compound	symmetry	system	theory	remark	result	experiment
MgPdO3	R3c	at 300 K	r2SCAN	-	cubic anharmonic force as a percentage of the harmonic force at classical thermal displacements 14; Γ_4ph as a percentage of Γ_total for heat-carrying phonons 2; percentage of lattice thermal conductivity from wave-like tunnelling 1	-
Hg4SSe2Te	I-42m	-	PET-OMat-S (machine-learned potential)	-	elastic stiffness constant C44 21.04 GPa; highest Gamma-point phonon wavenumber of the calculated cell 212.7 cm-1; isotropic Poisson ratio (VRH) 0.350; polycrystalline longitudinal sound velocity 2.795 km s⁻¹; vt (polycrystal) 1.343 km s⁻¹; θD from elastic constants 142.8 K	-
Pd₅Ag₆	C2/m, monoclinic	-	r2SCAN	-	absorption cross section per particle volume (C_abs/V) for a small sphere immersed in water, 400 to 700 nm 21 μm²/μm³; absorption cross section per particle volume (C_abs/V) for a small sphere immersed in water, 700 to 1350 nm 5.9 μm²/μm³	-
Ni₂MnBr₆	C2/m, monoclinic	-	r2SCAN+U+rVV10	-	energy above the convex hull 8 meV per atom; mass per unit volume 4.85 g/cm3	-
C₈H₁₆Au₂N₈Zn	C2/m, monoclinic	-	r2SCAN with spin–orbit coupling	-	thermopower S at 900 K (undoped, direction of second-highest electrical conductivity) -1049 μV K⁻¹; thermoelectric power of the undoped crystal along its least conducting principal axis at 900 K -424 μV K⁻¹	-
K₃Pu₃SbS₈	R3̄m, rhombohedral	-	HSE06	-	calculated single-spin-channel band gap 2.85 eV	-
tetragonal lead(II) titanate	P4mm, tetragonal	Pbᵢ	r2SCAN with HSE06 band edges	further charges may be stable	number of unpaired electrons (q = +4) 0.00; number of unpaired electrons (q = +3) 1; number of unpaired electrons (q = +2) 0.00; number of unpaired electrons (q = +1) 1; number of unpaired electrons (q = 0) 0.00	-
Fm3̄m VH₂(111) grown on Fddd Ag₂SeO₄(001)	-	-	r2SCAN+rVV10	-	shortest nearest-neighbor distance across the interface 2.15 Å; dipole-induced potential shift at the interface -0.86 eV	-
Mg₂Pt₂Al	Immm, orthorhombic	-	r2SCAN	-	per-atom electron population of the occupied Pt(5d) states 9.3; centre of gravity of the occupied Pt 5d states with respect to the Fermi energy -3.85 eV; per-atom electron population of the occupied Al(3p) states 2.6; centre of gravity of the occupied Al 3p states with respect to the Fermi energy -3.90 eV	-
amorphous Si₀.₅₆Ta₀.₂₂Y₀.₂₂O₁.₃₈N₀.₄₁	-	-	r2SCAN	a learned potential made the glass	energy of formation (E_form) -2.606 eV/atom	-
white tin (elemental tin)	-	(110) in-plane biaxial strain of +2%	r2SCAN	-	length of lattice vector a 5.890 Å; length of lattice vector c 3.270 Å; mass per unit volume 6.953 g/cm3; average nearest-neighbour interatomic distance 3.057 Å; minimum first-shell coordination distance d_min of Sn 3.057 Å; largest Sn–ligand distance in the first coordination shell 3.270 Å	unstrained Sn (tetragonal, I41/amd): a = 5.83, c = 3.18 Å (298 K); unstrained Sn (white tin (β, body-centred tetragonal), I41/amd): density 7.3 g/cm³
calcite-type vanadium(III) borate	-	-	HSE06	-	maximum local magnetic moment 1.60 μB; μ_0M_s 0.52 T; energy by which FM order is favored over the best competing order 3 meV per magnetic atom	saturation moment per atom 0.362 μB (single crystal, static magnetisation)
Rb₂CeNi₃S₆	Fmmm, orthorhombic	-	r2SCAN	-	mean Rb Bader volume 27.8 Å^3; mean Ce Bader volume 18.8 Å^3; mean Ni Bader volume 14.2 Å^3; mean S Bader volume 28.1 Å^3	-
Rb₂OsF₆	Fm3̄m, cubic	-	r2SCAN	doubtful: the cell's symmetry or starting geometry may have kept it from a lower structure	electronic density of states near the Fermi level (within about 0.2 eV) 0.897 states/eV per atom	-
marcasite-type iron diselenide	-	-	r2SCAN with spin–orbit coupling	The undoped crystal's own electrons and holes change the coefficient by 10 μV/K or more up to 10¹⁸ per cm³ at 600 K and up to 10¹⁹ at 900 K, and the second set's often at heavier doping and lower temperature too. Those values hang on the gap, and on giving electrons and holes the same relaxation time. r2SCAN usually makes a gap too narrow	intrinsic thermopower at 600 K 81 μV K⁻¹; intrinsic thermopower at 900 K -63 μV K⁻¹	-
NiI₃	R3̄, rhombohedral	-	r2SCAN+U+rVV10	-	atomic volume 32.0 A^3/atom	-